Calculated properties

monoclinic Ti4Ta2Al3N3 (No. 15)
functional: r²SCAN
energy above the ground-state hull: 75 meV/atom
E_coh per atom: 6.11 eV atom⁻¹
DOS(E_F): 0.29 per eV per atom
unrenormalised electronic heat capacity coefficient: 8.3 mJ/(mol K²)
ρ_calc: 7.04 g cm⁻³
ΔE_f with SOC: -1.126 eV atom⁻¹

TaW2MoSi8 (Cmmm)
functional: PBEsol+DMFT
remark: doubtful: differences from other cells or methods may come from unequal k-meshes, smearings or other settings
γ: 6.79 mJ/(mol K²)

tetragonal ordered Mg0.75Zn0.25Al3 (No. 123)
functional: r²SCAN
energy above the ground-state hull: 44 meV/atom
E_coh per atom: 3.08 eV atom⁻¹
DOS(E_F): 0.36 per eV per atom
unrenormalised electronic heat capacity coefficient: 3.44 mJ/(mol K²)
ρ_calc: 2.84 g cm⁻³

cubic Mg4PtAu3Sb4 (No. 215)
functional: PBEsol
direction-averaged CLTE at 300 K: 12.86 ppm/K
Grüneisen parameter at 300 K: 1.828
heat capacity C_p at 300 K: 293.3 J/(mol K)
entropy at 298.15 K: 454.7 J/(mol K)

monoclinic La3RhAl (No. 12)
functional: r²SCAN
energy above the ground-state hull: 69 meV/atom
E_coh per atom: 4.66 eV atom⁻¹
DOS(E_F): 0.77 per eV per atom
unrenormalised electronic heat capacity coefficient: 9.10 mJ/(mol K²)
ρ_calc: 6.29 g cm⁻³

LiSrNiF6 (P-31c)
functional: r²SCAN+U
constant-volume heat capacity at 50 K: 39.6 J/(mol K)
constant-volume heat capacity at 100 K: 93.6 J/(mol K)
constant-volume heat capacity at 200 K: 162.0 J/(mol K)
constant-volume heat capacity at 298 K: 190.8 J/(mol K)
constant-volume heat capacity at 600 K: 215.1 J/(mol K)
constant-volume heat capacity at 1000 K: 220.5 J/(mol K)

hexagonal Pd3Au5 (No. 187)
functional: a learned potential, quasi-harmonic to first order, at constant pressure, on a structure that the potential relaxed and DFT didn't
C_p at 300 K (MLIP): 199.2 J/(mol K)

Y2Zn2Co (Immm), at 15 GPa
functional: PBEsol+DMFT
γ: 6.875 mJ/(mol K²)

trigonal Zr2PdZn6 (No. 164)
functional: r²SCAN
energy above the ground-state hull: 66 meV/atom
E_coh per atom: 3.04 eV atom⁻¹
DOS(E_F): 0.50 per eV per atom
unrenormalised electronic heat capacity coefficient: 10.62 mJ/(mol K²)
ρ_calc: 7.85 g cm⁻³

tetragonal ZrNi2Pt (No. 119)
functional: r²SCAN
energy above the ground-state hull: 77 meV/atom
E_coh per atom: 5.80 eV atom⁻¹
DOS(E_F): 0.49 per eV per atom
unrenormalised electronic heat capacity coefficient: 4.64 mJ/(mol K²)
ρ_calc: 11.82 g cm⁻³
ΔE_f with SOC: -0.627 eV atom⁻¹

Ti3Pb (P63/mmc)
functional: PBEsol+DMFT
γ: 16.280 mJ/(mol K²)

cubic IrNiSi (No. 216), (1 1 0) surface, 3.8 Å thick layer
functional: PBEsol+DMFT
γ: 13.539 mJ/(mol K²)

Fe2AlB2 MAB phase, shear strain of +5.4% between the [100] and [001] directions
functional: PBEsol+DMFT
γ: 24.970 mJ/(mol K²)

rhombohedral Y8CTe3S3 (No. 166)
functional: r²SCAN+rVV10
energy above the ground-state hull: 77 meV/atom
E_coh per atom: 5.57 eV atom⁻¹
DOS(E_F): 0.48 per eV per atom
unrenormalised electronic heat capacity coefficient: 16.9 mJ/(mol K²)
ρ_calc: 5.24 g cm⁻³
ΔE_f with SOC: -1.621 eV atom⁻¹

cubic ordered Ba0.5Ca0.5 (No. 221)
functional: PBEsol
direction-averaged CLTE at 300 K: 20.00 ppm/K
Grüneisen parameter at 300 K: 0.851
heat capacity C_p at 300 K: 26.13 J/(mol K)
entropy at 298.15 K: 53.99 J/(mol K)

orthorhombic FePt3B2 (No. 42), in the FeNi3B2 lattice
functional: PBEsol+DMFT
γ: 11.460 mJ/(mol K²)

monoclinic U2Mo3Si4 (No. 14)
functional: r²SCAN
energy above the ground-state hull: 0.0 meV/atom
E_coh per atom: 5.65 eV atom⁻¹
DOS(E_F): 0.64 per eV per atom
unrenormalised electronic heat capacity coefficient: 13.50 mJ/(mol K²)
ρ_calc: 9.58 g cm⁻³
ΔE_f with SOC: -0.506 eV atom⁻¹

tetragonal NbVO5 (No. 85)
functional: a learned potential, harmonic, on a structure that the potential relaxed and DFT didn't
first phononic band gap edge ratio from a machine-learned interatomic potential (upper/lower, 1 when there is no gap): 1.42
zero-point energy from a machine-learned potential: 73.9 meV/atom
vibrational entropy at 298 K from a machine-learning potential: 133.7 J/(mol K)

rock salt NaBr (No. 225)
functional: PET-OMAD-S (machine-learned potential)
direction-averaged CLTE at 300 K: 40.68 ppm/K
Grüneisen parameter at 300 K: 1.658
heat capacity C_p at 300 K: 51.56 J/(mol K)
entropy at 298.15 K: 86.88 J/(mol K)
experiment: linear thermal expansion coefficient = 42 10⁻⁶/K (rocksalt, 293 K), Grüneisen parameter = 1.697 (rock salt, 298 K), heat capacity = 51.38 J/(mol K) (298 K), standard entropy = 86.8 J/(mol K) (298 K)

orthorhombic ScNiB2 (No. 62)
functional: r²SCAN, harmonic, at constant volume
r2SCAN harmonic phonon heat capacity at 298 K: 72.4 J/(mol K)

monoclinic GaI3 (No. 14)
functional: r²SCAN+rVV10
50 K vibrational entropy: 56.0 J/(mol K)
100 K vibrational entropy: 105.6 J/(mol K)
200 K vibrational entropy: 166.8 J/(mol K)
298 K vibrational entropy: 204.8 J/(mol K)
600 K vibrational entropy: 273.6 J/(mol K)
1000 K vibrational entropy: 324.4 J/(mol K)
experiment: GaI3 (phase not stated): standard entropy = 204 J/(mol K)

amorphous Co75P25
functional: r²SCAN
remark: a learned potential made the glass
lattice vibrational entropy at 300 K: 3.27 k_B per atom
ZPE: 42.2 meV/atom

tetragonal SrRh2P2 (No. 139)
functional: PET-OMAD-S (machine-learned potential)
lowest zone-centre optic mode frequency (negative when imaginary): 93.44 cm⁻¹
direction-averaged CLTE at 300 K: 10.50 ppm/K
Grüneisen parameter at 300 K: 1.097
heat capacity C_p at 300 K: 115.50 J/(mol K)
entropy at 298.15 K: 157.60 J/(mol K)

Pt-alloyed NiAl (Pt site fraction 5/10 on the Ni sublattice)
functional: r²SCAN
remark: it fails the test of stability
relative formation volume ΔV_f/V_elements: -8.57 %
enthalpy of formation from the elements: -0.836 eV/atom
E(compound) − E(competing phases): 0.057 eV/atom

monoclinic Sr2P2S6 (No. 14)
functional: r²SCAN
constant-volume heat capacity at 50 K: 63 J/(mol K)
constant-volume heat capacity at 100 K: 129 J/(mol K)
constant-volume heat capacity at 200 K: 189 J/(mol K)
constant-volume heat capacity at 298 K: 215 J/(mol K)
constant-volume heat capacity at 600 K: 239 J/(mol K)
constant-volume heat capacity at 1000 K: 246 J/(mol K)

orthorhombic Sr2Mg5In3 (No. 72)
functional: r²SCAN
energy above the ground-state hull: 50 meV/atom
E_coh per atom: 2.20 eV atom⁻¹
DOS(E_F): 0.54 per eV per atom
unrenormalised electronic heat capacity coefficient: 12.6 mJ/(mol K²)
ρ_calc: 3.76 g cm⁻³

L12 Pd3Sn
functional: PBEsol
direction-averaged CLTE at 300 K: 12.04 ppm/K
Grüneisen parameter at 300 K: 2.553
heat capacity C_p at 300 K: 98.76 J/(mol K)
entropy at 298.15 K: 151.28 J/(mol K)
experiment: linear thermal expansion coefficient = 12.8 10⁻⁶/K (293 K)

Sr2HfO4 (P42/ncm)
functional: r²SCAN
constant-volume heat capacity at 50 K: 33.6 J/(mol K)
constant-volume heat capacity at 100 K: 79.1 J/(mol K)
constant-volume heat capacity at 200 K: 126.0 J/(mol K)
constant-volume heat capacity at 298 K: 146.3 J/(mol K)
constant-volume heat capacity at 600 K: 165.9 J/(mol K)
constant-volume heat capacity at 1000 K: 171.5 J/(mol K)

orthorhombic LuGaN2 (No. 33)
functional: r²SCAN, harmonic
r2SCAN vibrational entropy at 298 K: 85.2 J/(mol K)
frequency of the top phonon branch at Γ at the r2SCAN level, ignoring LO-TO splitting: 663 cm⁻¹
wavenumber of the largest imaginary mode at the r²SCAN level (written as negative, 0 if absent): 0 cm⁻¹
r2SCAN wavenumber of the lowest Γ-point optical phonon (negative when imaginary): 87 cm⁻¹
mode-averaged phonon frequency ω_avg from the r2SCAN meta-GGA: 351 cm⁻¹
zero-point energy (r2SCAN): 65.3 meV/atom

a-Zr0.54La0.38Ba0.08Ox
functional: r²SCAN+rVV10
remark: a learned potential made the glass
lattice vibrational entropy at 300 K: 2.72 k_B per atom
ZPE: 58.9 meV/atom

BaAg6Se4 (I4/mmm)
functional: r²SCAN
energy above the ground-state hull: 42 meV/atom
E_coh per atom: 3.18 eV atom⁻¹
DOS(E_F): 0.01 per eV per atom
unrenormalised electronic heat capacity coefficient: 0.2 mJ/(mol K²)
ρ_calc: 7.14 g cm⁻³

delta′-SrSiO3
functional: r²SCAN
constant-volume heat capacity at 50 K: 16.0 J/(mol K)
constant-volume heat capacity at 100 K: 40.0 J/(mol K)
constant-volume heat capacity at 200 K: 70.0 J/(mol K)
constant-volume heat capacity at 298 K: 87.0 J/(mol K)
constant-volume heat capacity at 600 K: 110.5 J/(mol K)
constant-volume heat capacity at 1000 K: 119.0 J/(mol K)
experiment: SrSiO3 (C2/c): heat capacity = 88.5 J/(mol K) (298.15 K, evaluated compilation)